## rhombohedral LaAlO3 in R-3c, at 2 GPa
GGA-PBEsol results
wavenumber of the lowest-lying optical phonon at the Brillouin zone centre (negative if imaginary): 28.06 cm-1
isotropic average of the lattice thermal conductivity tensor at 300 K: 8.221 W m-1 K-1
in-plane (⊥ c) lattice thermal conductivity at 300 K: 7.526 W m-1 K-1
c-axis κ_lat at 300 K: 9.611 W m-1 K-1
mean phonon thermal conductivity κph at 300 K, excluding phonon-isotope scattering: 8.229 W m-1 K-1
experimental value: LaAlO3 (R-3c) at ambient pressure: thermal conductivity 0.32 W/(cm K) (single crystal, substrate at superconducting YBCO bolometer operating temperature)

## Al2GaScN4 in R3m
GGA-PBEsol results
V/N: 9.3 A^3/atom

## MnLiO2 in Pmmn
r2SCAN+U results
computed smallest valence-to-conduction band separation at the same k-point: 1.96 eV

## CuBr-IV in P4/nmm
HSE results
computed Eg: 2.52 eV
experimental value: CuBr (F-43m): band gap 3.0 eV

## B1 TbTe
r²SCAN results
heat of formation: -1.54 eV per atom
experimental value: formation enthalpy -340 kJ/mol (powder, 298 K, EMF of concentration cells)

## NiRu2IrGe2 in P-4m2, (001) face, 12.5 Å film
GGA-PBEsol results
remark: doubtful: it includes the strain energy of another functional's geometry
specific surface energy: 1.79 J m-2

## zinc-blende GaAs in F-43m, at 6 GPa
HSE results
computed smallest direct gap: 2.057 eV
experimental value: GaAs (sphalerite, F-43m) at ambient pressure: band gap 1.43 eV (at Γ)

## CsKSe3 in Cmc21
r²SCAN results
ε_inf: 4.95

## alpha-quartz BeF2
TPSS results
computed smallest direct gap: 9.392 eV

## Cs2O in P-3m1
r2SCAN+rVV10 results
area-normalized exfoliation energy: 11.3 meV Å⁻²

## Ti2N2ClBr in R3m, sheet, 1 layer
PBE+D3(BJ) results
cleaving energy: 0.34 J m-2

## Li2K2GeSe4 in C222
HSE results
computed smallest valence-to-conduction band separation at the same k-point: 2.47 eV

## MgGd3H8 in Pm-3m
r²SCAN results
ω_max(Γ) without LO-TO splitting: 1187 cm-1
lowest optical phonon frequency: 116 cm-1
vibrational frequency of hydrogen moving in phase with its own copies: 983 cm-1

## rock-salt ScN in Fm-3m, -3.6% biaxial strain in the (001) plane
AM05 results
electronic density of states near the Fermi level (within about 0.2 eV): 0.039 states/eV per atom
ΔE vs. the undeformed cell: 50.16 meV/atom
half-trace of the in-plane stress tensor (compression negative): -21.53 GPa

## Bi2TeSe2 in P3m1
HSE results
computed smallest valence-to-conduction band separation at the same k-point: 1.00 eV
experimental value: Bi2TeSe2 (alloy, R-3m): band gap 0.25 eV (ARPES at 10-80 K)

## AgRb3Cl4 in Pm-3m
GGA-PBEsol results
average high-frequency dielectric constant: 3.022
long-wavelength index of refraction (isotropic average): 1.738
optical anisotropy Δn (ne − no): 0.000